First-principles data

According to rev-vdW-DF2, H2Mn2O3 (P-3m1) (remark: not the ground state) has a computed Eg of 0.0 eV.
At the r2SCAN level, BaVNiP2 (I-4m2) shows a magnetic polarization J of 0.12 T and a spin polarization P at the Fermi energy of 52 %.
According to r2SCAN, melilite-type Er2Be2GeO7 has a modulus of elasticity in shear of 90.6 GPa, an E of 231 GPa, a Poisson's ratio of 0.28, a density of 6.99 g cm⁻³, a hydrostatic bulk modulus of 171 GPa and an AU of 0.14.
At the r2SCAN+rVV10 level, Ba2Sr2As2O (I4/mmm) shows a bulk modulus K of 49 GPa.
According to r2SCAN, CaAu3Sn2 (C2/m, No. 12) has a bulk modulus K of 78 GPa.
At the r2SCAN level, KTa(PO4)2 (P-3, No. 147) shows a computed min. direct gap (incl. SOC) of 4.15 eV.
According to r2SCAN, WMo3 (1 0 0) (C2/m, No. 12) (WMo3-terminated, with WMo3 beneath) has a surface energy γ of 3.1 J/m2.
According to optB86b-vdW, Ba2Zn (I4/mmm, No. 139) has a net spin moment of 0.0 μB/atom.
According to r2SCAN, TiTa5Nb4 (C2/m, No. 12) has a Re(ε) at 633 nm of -4.1 and an ε2 at 633 nm of 9.7.
According to r2SCAN+rVV10, Cs6HgCl8 (R-3) has a shortest Hg–Cl bond length of 2.72 angstrom and a shortest Cs–Cl bond length of 3.39 angstrom.
At the r2SCAN level, Sc14ZrNb (Amm2, No. 38) shows a number of interstitial electrons per formula unit of 0.78.
According to r2SCAN, Gd2TiO5 (Pnma) has an average linear thermal expansivity at room temperature of 7.4 10⁻⁶/K, a mean coefficient of linear thermal expansion from 300 to 1000 K of 8.5 10⁻⁶/K, a fully quasi-harmonic thermal expansion coefficient at room temperature of 7.6 10⁻⁶/K, an average Gruneisen parameter at room temperature of 1.31, a rate of pressure rise with temperature at constant volume at room temperature of 3.1 MPa/K and a zero-point volume expansion of 0.62 % of volume.
At the r2SCAN+U level, NiGeAsO6 (P-31c, No. 163) shows an electric field gradient (EFG) Vzz at oxygen nuclei of -7.95 ×10²¹ V/m², an EFG asymmetry parameter η at the O site of 0.81, an O quadrupolar coupling constant CQ (absolute value) of 4.92 MHz and a highest nuclear quadrupole resonance frequency of oxygen of 1.34 MHz.
According to r2SCAN, NASICON-type NaHf2(AsO4)3 has an energy above the convex hull of 0.0 meV atom⁻¹, a cohesion energy of 5.43 eV per atom, a density of 4.76 g cm⁻³ and a formation energy with SOC of -2.290 eV per atom.
At the r2SCAN level, Sr2Zn5Al3 (P-4m2, No. 115) shows a CIE 1976 lightness of 81, a CIELAB a* of 4, a CIE 1976 b* coordinate of 0.00 and a colour coordinate C* (CIELAB) of 4.
At the r2SCAN level, Ti3Cu4 (I4/mmm, No. 139) ((001) in-plane biaxial strain of +2%) shows an atomic volume of 14 Å^3/atom. Experiment gives unstrained Ti3Cu4 (I4/mmm) a volume of 13.86 Å³/atom (diffraction).
At the r2SCAN level, BaZnGa (Cmce, No. 64) shows a spectral position of the reflectivity minimum of 490 nm and a reflectivity at the dip of 37 %.
At the r2SCAN level, SrLa2 (P-3m1, No. 164) shows a volume-specific absorption cross-section σ_abs/V of a small sphere in H₂O (400–700 nm) of 23 μm²/μm³ and a volume-specific absorption cross-section σ_abs/V of a small sphere in H₂O (700–1350 nm) of 4.8 μm²/μm³.
According to r2SCAN+DMFT at 600 K with a fixed double counting, paramagnetic, Ti6SiC4 (P63/mmc, No. 194) (double counting: fixed, bands: r2scan, kelvin: 600) has an energy gap from paramagnetic DMFT of 0.0 eV, a DFT+DMFT mass enhancement factor of 1.13, a DMFT-calculated electronic heat capacity coefficient per f.u. of 11.5 mJ/(mol K²), a largest persistent on-site moment along one axis in the paramagnetic DMFT solution of 0.10 Bohr magnetons and a maximum DMFT instantaneous local moment √⟨m_z²⟩ of 1.53 Bohr magnetons.
According to r2SCAN with HSE06 band edges, the S_F defect in SrMgF4 (Cmc21, No. 36) (on the 4a site, fractional coordinates 0, 0.08, 0.57) (remark: further charges may be stable) has a number of unpaired spins in charge state +3 of 0.00, a number of unpaired spins in charge state +1 of 0.00, a number of unpaired spins in charge state 0 of 1 and a number of unpaired spins in charge state -1 of 0.00.
According to r2SCAN, Sr3Mg4Pd4 (Immm, No. 71) has a DOS at the Fermi level of 0.40 per eV per atom.
According to PBEsol+DMFT, Fe5AgPt3Ni (Pmm2) has a highest long-lived on-site d-electron moment in the paramagnetic (PM) phase of 2.567 Bohr magnetons and a highest instantaneous on-site magnetic moment of the d electrons of 2.780 Bohr magnetons.
At the r2SCAN level, MnPt12Sn3 (P4/mmm, No. 123) shows an atomic volume of 16 Å^3/atom.
According to r2SCAN with HSE06 band edges, the O_i defect in Hf2ON2 (P1, No. 1) (under the most favorable growth conditions for the defect) has an energy of defect formation with the Fermi level at the gap centre of 2.05 eV.
At the r2SCAN+U level, UNb3O10 (Fddd, No. 70) shows a net spin moment of 0.1 μB/atom.
At the HSE06+SOC level, electrons in CaLaNS (R3m, No. 160) shows a S (300 K, doping 1e+18 cm⁻³) of -552 uV/K, a S (300 K, doping 1e+19 cm⁻³) of -355 uV/K, a S (300 K, doping 1e+20 cm⁻³) of -170 uV/K and a S (300 K, doping 1e+21 cm⁻³) of -46 uV/K.
According to MACE-MPA-0 (machine-learned potential), Nb2RuAl3 (P63/mmc) has a C44 of 74.89 GPa, a ν_VRH of 0.287, a longitudinal acoustic velocity (polycrystalline average) of 6.075 km/s, a vt (polycrystal) of 3.321 km/s and a θD from the mean sound velocity of 438.8 K.
At the r2SCAN+rVV10 level, Rb3Y2ScS6 (C2/m, No. 12) shows a bulk modulus K of 50 GPa.
At the PET-MAD-S 1.6 (machine-learned potential) level, Pd5ZnBi (P4/mmm, No. 123) ((001) in-plane biaxial strain of +3%) shows an atomic volume of 17 Å^3/atom.
According to r2SCAN+U, Na2BaCoV2O8 (P-3) has an energy above the convex hull of 0.0 meV atom⁻¹ and a density of 4.21 g cm⁻³.
According to r2SCAN, Y2Ru2Ir3B4 (Fmmm, No. 69) has an electric field gradient (EFG) Vzz at yttrium nuclei of -7.62 ×10²¹ V/m², an EFG asymmetry parameter η at the Y site of 0.84, an electric field gradient (EFG) Vzz at ruthenium nuclei of 5.95 ×10²¹ V/m², an EFG asymmetry parameter η at the Ru site of 0.58, a Ru quadrupolar coupling constant CQ (absolute value) of 66.2 MHz and a highest nuclear quadrupole resonance frequency of ruthenium of 18.8 MHz.
At the r2SCAN+rVV10 level, NiCoMnSe3 (P21/m, No. 11) shows an elastic stiffness constant C44 of 29.4 GPa, an elastic stiffness constant C55 of 24.0 GPa, an elastic stiffness constant C66 of 17.4 GPa, an elastic stiffness constant C15 of 3.5 GPa, an elastic stiffness constant C25 of 3.9 GPa and an elastic stiffness constant C35 of 21.6 GPa.